crystal & symmetry & system & theory & remark & result & measured \\
\hline
InS & I4/mmm, tetragonal & - & hybrid DFT (HSE06) & - & computed E_g (direct) 1.66 eV & InS (Pnnm): smallest direct gap 2.44 eV (single crystal, 300 K, optical measurements) \\
Ba2Ga3Pd2 & C2/m, monoclinic & - & DFT (r2SCAN) & - & modulus of rigidity 22.6 GPa; modulus of elasticity in tension 60.2 GPa; Poisson coefficient 0.33; density 6.91 g/cm3; bulk modulus under hydrostatic loading 58.2 GPa; universal elastic anisotropy (A_U) 2.0 & - \\
SiSe2 & P-4m2 & - & r²SCAN+rVV10 shifted to the HSE06 gap & - & computed onset energy in excess of the band gap E_g 0.55 eV; direct-transition absorption onset at α = 10 × 10⁴ cm⁻¹ 3.93 eV; linear absorption coefficient (direct transitions, 589 nm) 0.026 per μm; photovoltaic efficiency limit of a 0.5 μm film from direct optical transitions 10.9 % & - \\
Fe2O14P4Ra & P-1, triclinic & - & r²SCAN+U & - & spacing between the uppermost valence band and the next one of like spin 0.00 eV & - \\
La3Se6Y & P3m1, trigonal & - & DFT (PBEsol) & - & lowest optical-branch frequency at the BZ center (negative for an imaginary mode) 48.87 cm⁻¹; ⟨ε_∞⟩ 8.650; direction-averaged n(0) 2.941 & - \\
Pt19Sr5 & R-3m, rhombohedral & - & DFT (r2SCAN) & - & bare plasma frequency ω_pl 3.23 eV; √⟨v_F²⟩ 3.66 ×10⁵ m/s; figure of merit ρ_0λ 19.1 ×10⁻¹⁶ Ω m²; smallest principal plasma frequency 2.36 eV; largest principal plasma frequency 3.58 eV; electrical resistivity times electron mean free path (ρ·λ) for transport along the best axis 16.1 ×10⁻¹⁶ Ω m² & - \\
Ag2Cu & P-3m1, trigonal & neutral vacant Cu site (12-fold site), copper-rich, 36 atoms/cell & r²SCAN+SOC & doubtful: it includes the strain energy of another functional's geometry & E_f 0.85 eV & - \\
Os3Ti & P6_3/mmc, hexagonal & non-spin-polarized & DFT (r2SCAN) & - & density 17.89 g/cm3; atomisation energy per atom 7.41 eV atom⁻¹; DOS at E_F 0.855 per eV per atom & - \\